Calculated properties

According to DFT-HSE06, AlNaO2 (Cm) has a calculated bandgap of 4.6 eV. According to DFT-HSE06, NiPd (C2/m) has a calculated bandgap of 0.0 eV. According to DFT-HSE06, FeIrO4 (I41md) has a calculated bandgap of 0.6 eV. At the DFT-HSE06 level, SnV2O6 (C2/m) shows a calculated bandgap of 1.6 eV. According to DFT-HSE06, Rb2Cd2Be3F12 (P213) has a calculated bandgap of 7.6 eV. According to DFT-HSE06, ClCsF2 (R-3m) has a calculated bandgap of 5.4 eV. According to DFT-HSE06, Bi3K3S8Sn (R-3m) has a calculated bandgap of 1.9 eV. In the lab, In0.25Ga0.75Sb (alloy, F-43m) shows a band gap of 0.5 eV (polycrystal, 300 K, electrical and optical). According to HISS, ordered In0.25Ga0.75Sb (Cm) has a calculated bandgap of 0.8 eV. At the DFT-r2SCAN level, Ag2Au10Ca (Fmmm) shows a calculated bandgap of 0.0 eV. At the DFT-HSE06 level, Li2N4NpPa (I-4m2) shows a calculated bandgap of 2.1 eV. As measured, Mg0.25Zn0.75S (alloy, P63mc) has a band gap of 3.95 eV (film, 300 K, optical transmission). At the DFT-HSE06 level, ordered Mg0.25Zn0.75S (P-43m) (-3% biaxial strain in the (001) plane) shows a calculated bandgap of 3.6 eV. In experiments on CNb (NaCl type, Fm-3m), the band gap is 0 eV (a metal, no gap). At the DFT-r2SCAN level, CNb (Immm) shows a calculated bandgap of 0.0 eV. At the DFT-HSE06 level, O2Sr (C2/c) (-0.75% biaxial strain in the (001) plane) shows a calculated bandgap of 5.0 eV. At the r2SCAN+U level, CoO10P2V2 (P21/c) shows a calculated bandgap of 1.8 eV. At the HSEsol level, C2InPTa4 (P-6m2) shows a calculated bandgap of 0.0 eV. In experiments on Lu2Si2O7 (C2/m), the optical gap is 7.15 eV (10 K, exciton peak in synchrotron VUV luminescence excitation). According to DFT-HSE06, Lu2Si2O7 (C2/m) has a calculated bandgap of 6.5 eV.